{"formula": "C₁₆H₈Cl₂N₆NiO₄", "sg": "P1̄", "xc": "HSE06 hybrid DFT", "theoretical VBM–CBM gap [eV]": 1.80}
{"formula": "LiAlGe6", "sg": "P-1", "xc": "HSE06 hybrid DFT", "theoretical VBM–CBM gap [eV]": 0.57}
{"formula": "ZrH₂S", "sg": "Pmmn", "xc": "HSE06 hybrid DFT", "theoretical VBM–CBM gap [eV]": 0.00}
{"formula": "AgClF", "sg": "C2/c", "xc": "HSE06 hybrid DFT", "theoretical VBM–CBM gap [eV]": 1.65}
{"formula": "Al₂InN₃", "sg": "Cmc2₁", "xc": "HSE06 hybrid DFT", "theoretical VBM–CBM gap [eV]": 3.54}
{"formula": "Be₂SiO₄ (beryllium silicate)", "sg": "I4̄2d", "xc": "HSE06 hybrid DFT", "theoretical VBM–CBM gap [eV]": 8.05, "experiment": "Be2SiO4 (R-3): band gap = 8.5 eV (single crystal, 300 K, estimate from VUV reflection and luminescence excitation spectra)"}
{"formula": "NbTiSi", "sg": "P6̄2m", "case": "(101̄0) face, t_film = 5.9 Å", "xc": "HISS+SOC", "theoretical VBM–CBM gap [eV]": 0.00}
{"formula": "ordered CsKTe₀.₅Se₀.₅", "sg": "Imma", "xc": "evGW0@r²SCAN", "theoretical VBM–CBM gap [eV]": 3.31}
{"formula": "CrIn₂RbF₆", "sg": "Pnnm", "xc": "r²SCAN+U", "theoretical VBM–CBM gap [eV]": 2.87}
{"formula": "Fe₂B₂O₅ (iron pyroborate)", "sg": "P1", "xc": "HSE06 hybrid DFT", "theoretical VBM–CBM gap [eV]": 3.24, "experiment": "Fe2B2O5 (P-1): band gap = 3.6 eV (absorption edge from diffuse reflectance)"}
{"formula": "VTa₂Se₆", "sg": "C2/m", "xc": "HSE06 hybrid DFT", "theoretical VBM–CBM gap [eV]": 0.32}
{"formula": "C₂₂H₃₄N₂Ni₂O₂₀", "sg": "P1̄", "xc": "HSE06 hybrid DFT", "theoretical VBM–CBM gap [eV]": 4.50}
{"formula": "C14N2H6SeO", "sg": "P1", "xc": "DD-RSH-CAM", "theoretical VBM–CBM gap [eV]": 2.94}
{"formula": "Pt₃SeS₃Te₂", "sg": "P3m1", "case": "+2.4% biaxial (0001) strain at constant perpendicular cell length", "xc": "MS-PBEl", "theoretical VBM–CBM gap [eV]": 0.00}
{"formula": "Ca4Bi2O9", "sg": "P-3c1", "xc": "G0W0 with spin-orbit coupling", "theoretical VBM–CBM gap [eV]": 3.82}
{"formula": "NaBeP", "sg": "P63/mmc", "xc": "DFT-LDA", "theoretical VBM–CBM gap [eV]": 1.30}
{"formula": "SiP₂ON₄", "sg": "P3̄", "case": "spin polarization neglected", "xc": "r²SCAN+rVV10", "theoretical VBM–CBM gap [eV]": 4.48}
{"formula": "Ga₂Y₃CsTe₄", "sg": "P2/m", "xc": "HSE06 hybrid DFT", "theoretical VBM–CBM gap [eV]": 0.00}
{"formula": "La₂SbS₅Br", "sg": "Pnma", "xc": "r2SCAN meta-GGA", "theoretical VBM–CBM gap [eV]": 1.73}
{"formula": "La₈Ge₅As", "sg": "I4̄", "xc": "r2SCAN meta-GGA", "theoretical VBM–CBM gap [eV]": 0.00}
{"formula": "RuHg₇Ag₁₆Si₈O₃₂", "sg": "P1", "xc": "r²SCANh", "theoretical VBM–CBM gap [eV]": 0.00}
{"formula": "AuBaSb", "sg": "I4₁md", "xc": "HSE06 hybrid DFT", "theoretical VBM–CBM gap [eV]": 0.00}
{"formula": "Ga₄NiRh₂La", "sg": "R3̄m", "case": "(101̄0) face, t_film = 6.0 Å", "xc": "DFT (PBEsol)", "theoretical VBM–CBM gap [eV]": 0.00}
{"formula": "La6Mg2FeCo", "sg": "R3m", "xc": "r2SCAN meta-GGA", "theoretical VBM–CBM gap [eV]": 0.00}